* In₂GaAlTe₄ in I4̄2m, #121, neutral Ga self-interstitial (Gaᵢ), 32-atom supercell, referenced to the pure elements: LDA (remark: doubtful: it includes the strain energy of another functional's geometry) formation energy 0.43 eV
* MgTaCo₂ in Fm3̄m, #225: r2SCAN states at Fermi level with spin-orbit coupling 0.30 per eV per atom, cohesive energy with spin-orbit coupling 4.71 eV/atom
* BaSn(PO₄)₂ in P3̄, #147: r2SCAN strongest infrared line 1016 cm-1, strongest infrared line's intensity 4162 km/mol, total infrared intensity 8430 km/mol, highest polar longitudinal frequency 1179 cm-1
* Ca₂InVO₆ in P2₁/c, #14, hole carriers: HSE06 + spin-orbit coupling highest power factor over relaxation time (300 K) 22 ×10¹⁰ W/(m K² s), highest power factor over relaxation time (600 K) 27 ×10¹⁰ W/(m K² s), highest power factor over relaxation time (900 K) 26 ×10¹⁰ W/(m K² s)
* LaAlTe₃ in C2/m, #12: r2SCAN+rVV10 field gradient Vzz (La) 5.89 ×10²¹ V/m², field gradient's asymmetry (La) 0.08, quadrupole coupling size (La) 29.3 MHz, highest NQR line (La) 6.28 MHz, field gradient Vzz (Al) 1.41 ×10²¹ V/m², field gradient's asymmetry (Al) 0.93
* ScAg₂Sb in P4/mmm, #123: r2SCAN colour CIELAB (L*) 77, colour CIELAB (a*) 2, colour CIELAB (b*) 4, colour CIELAB (C*) 5
* TaFePt2 in I4/mmm, (100) surface, 3.8 Å film: HISS density of states within about 0.2 eV of the Fermi level 0.490 states/eV per atom, largest spin moment on one atom 3.477 μB
* PbReO₄Cl in Pmn2₁, #31, hole carriers: HSE06 + spin-orbit coupling Seebeck coefficient at 600 K (doping 1e+18 per cm³) 742 μV/K, Seebeck coefficient at 600 K (doping 1e+19 per cm³) 544 μV/K, Seebeck coefficient at 600 K (doping 1e+20 per cm³) 346 μV/K, Seebeck coefficient at 600 K (doping 1e+21 per cm³) 155 μV/K
* NaTlSe in Pnma, #62: r2SCAN+rVV10 shifted to the HSE06 gap refractive index at 589 nm (along a) 3.38, refractive index at 589 nm (along b) 3.50, refractive index at 589 nm (along c) 3.68
* K₃Ba₂NpO₆ in C2/m, #12: r2SCAN calculated least direct gap 1.21 eV, calculated band gap with spin-orbit coupling 0.97 eV
* ReCo₅ in Pmmn, #59: r2SCAN (remark: the magnetic order is undecided) magnetic moment 1.11 μB per atom
* iodyl disulfate (S₂I₂O₁₁) in P2₁/c, #14, Cl substitutional on O (Cl_O), 4e Wyckoff site, (x, y, z) = (0.08, 0.67, 0.68): r2SCAN+rVV10 with HSE06 band edges emission width at 300 K (hole capture at charge 0) 0.63 eV
* Rb₂NiPt₂Se₄ in Fmmm, #69: r2SCAN+rVV10 electron mass (along c) 0.49 m_e, electron mass (along b) 1.5 m_e, electron mass (along a) 3.1 m_e
* NaTlCu₂F₈ in I422, #97: r2SCAN distance to the next valence band of its spin 0.00 eV
* Sn₂V₂CGe₃ in Pmm2, #25, cell parameters taken from Sn₂Si₂CGe₃: PET-OMat-S (machine-learned potential) lowest optical phonon at the zone centre (negative if imaginary) -27.40 cm⁻¹
* Y₃Au₂Zn₂Si₄ in Immm, #71: r2SCAN nearest neighbours (Zn–Si) 2.32 Å, nearest neighbours (Si–Si) 2.33 Å, nearest neighbours (Au–Si) 2.53 Å, nearest neighbours (Y–Zn) 3.09 Å, nearest neighbours (Y–Si) 3.12 Å
* SrNi₃S₃ in P6₃/m, #176: r2SCAN+rVV10 formation energy -0.91 eV per atom
* LiPt₂Al in I4/mmm, #139: r2SCAN resistivity times mean free path along worst axis 16.3 ×10⁻¹⁶ Ω m²
* Sr₃LuScO₆ in R3̄c, #167: an estimate of Ce³⁺'s light (PBEsol ΔSCF and a learned potential's force constants, scaled to measurement) estimated energy of Ce³⁺'s 5d-4f emission 1.77 eV
* Sr₂CeTa₂N₆ in I4/mmm, #139: r2SCAN electron effective mass 3.10 electron masses
* SrSi₆N₈ in Imm2, #44, P substitutional on N (P_N), Wyckoff position 4c at (0.21, 0, 0.56): HSE06 transition level above valence band (+2/+1) 0.31 eV, transition level below conduction band (+2/+1) 4.15 eV, transition level above valence band (+1/0) 0.97 eV, transition level below conduction band (+1/0) 3.48 eV
* Sc2MnFeAu8 in I4/mmm: r2SCAN volume 17.4 Å³ per atom
* BaPdTe in P63/mmc: r2SCAN+rVV10 field gradient Vzz (Ba) -2.01 ×10²¹ V/m², field gradient's asymmetry (Ba) 0.00, quadrupole coupling size (Ba) 11.5 MHz, highest NQR line (Ba) 5.73 MHz, field gradient Vzz (Te) -18.3 ×10²¹ V/m², field gradient's asymmetry (Te) 0.00
* GdBiFe₂O₆ in R3, #146: r2SCAN magnetic moment 0.70 μB per atom
* Hf₄AlSn in I422, #97: r2SCAN resistivity times mean free path along worst axis 26.7 ×10⁻¹⁶ Ω m²
* manganese(II) hexafluoroarsenate (Mn(AsF₆)₂) in I4̄2d, #122: r2SCAN+U mean phonon frequency (Mn) 176 cm-1, mean phonon frequency (As) 347 cm-1, mean phonon frequency (F) 350 cm-1
* Zr₅Te₄ in I4/m, #87: r2SCAN mean on site force constant (Zr) 140 N/m, mean on site force constant (Te) 130 N/m
* ZrPd14Bi in P4/mmm, neutral N interstitial, 32-atom cell: v2-sregTM density of states within about 0.4 eV of the Fermi level 0.896 states/eV per atom
* Sc₂CoPdGa₄ in Amm2, #38: r2SCAN volume 16.1 Å³ per atom
* OsSbAs in Pmn2₁, #31: HSE06 calculated least direct gap 1.53 eV, calculated band gap with spin-orbit coupling 1.01 eV, calculated least direct gap with spin-orbit coupling 1.42 eV
* TlGeVTe3 in P21/m: r2SCAN+rVV10 resistivity times mean free path along worst axis 960 ×10⁻¹⁶ Ω m², spin polarisation of current 82 %
* VFeB₄ in P6/mmm, #191: r2SCAN reflectance (450 nm) 51 %, reflectance (550 nm) 59 %, reflectance (633 nm) 63 %, reflectance (650 nm) 63 %